LiBa₄AuC₂O₁₀ (I-42m, No. 121)
functional: r²SCAN
computed E_gap: 2.64 eV

Cu₂GaBSe₄ (I-4, No. 82)
functional: r²SCAN
computed E_gap: 1.29 eV

lithium radium chloride (LiRaCl₃) (Pnma, No. 62)
functional: r2SCAN0
computed E_gap: 7.70 eV

copper selenophosphate (P-43m, No. 215)
functional: HSE06
remark: doubtful
computed E_gap: 0.32 eV
measured: Cu3PSe4 (Pmn21): band gap = 1.35 eV (optical band gap)

francium iron sulfide (FrFeS₂) (C2/c, No. 15)
functional: HSE06
computed E_gap: 2.58 eV

Ag₇PbP₃S₁₂ (P2₁/c, No. 14), r2SCAN-optimized structure
functional: TASK
computed E_gap: 2.62 eV
measured: Ag7PbP3S12 (monoclinic): band gap = 2.09 eV

C₁₂H₁₆O₄ (P-1, No. 2)
functional: HSE06
computed E_gap: 5.03 eV

Cu-Zn compound Cu₃Zn (Pmm2, No. 25)
functional: HSEsol
computed E_gap: 0.00 eV

NiCr2TiO6 (R3)
functional: HSE06
computed E_gap: 3.84 eV

bismuth aluminum oxide (BiAlO₄) (Cmmm, No. 65)
functional: HSE06
computed E_gap: 1.46 eV

zirconium manganese iridium silicide (ZrMnIrSi) (F-43m, No. 216)
functional: HSE06
computed E_gap: 1.73 eV

ordered Sc₀.₅In₀.₂₅Ga₀.₂₅N (P3m1, No. 156)
functional: vdW-DF-C09
computed E_gap: 1.43 eV

phosphoryl fluoride (P-3m1, No. 164)
functional: r2SCAN+rVV10
computed E_gap: 6.78 eV

silver copper fluoride (Ag₃CuF₈) (R-3m, No. 166)
functional: HSE06
computed E_gap: 0.00 eV

Ni₄Sb₃Te₅ (R3, No. 146)
functional: r²SCAN
computed E_gap: 0.00 eV

Ti5ReMo2 (Pmm2)
functional: HSE06
computed E_gap: 0.00 eV

Fe₇O₇(OH)₅ (Cm, No. 8)
functional: r2SCAN+U+rVV10
computed E_gap: 0.87 eV

Nb-Ru-Al compound Nb₃Ru₄Al (I4/mmm, No. 139)
functional: HSE06
computed E_gap: 0.00 eV

barium manganese oxide (BaMn₈O₁₆) (P2/c, No. 13)
functional: HSE06
computed E_gap: 1.62 eV

ordered SnZrS₃.₅Se₀.₅ (P3m1, No. 156)
functional: LDA
computed E_gap: 0.36 eV

LaHfRh (P4/nmm)
functional: r²SCAN
computed E_gap: 0.00 eV

iron palladium nitride (Fe₃PdN) (Pm-3m, No. 221)
functional: PBEsol+DMFT
computed E_gap: 0.00 eV

Li₂B₂S₅ (C2/c, No. 15)
functional: HSE06
computed E_gap: 3.42 eV

Na₃(NO₃)(SO₄)·H₂O (P2₁/m, No. 11)
functional: HSE06
computed E_gap: 5.18 eV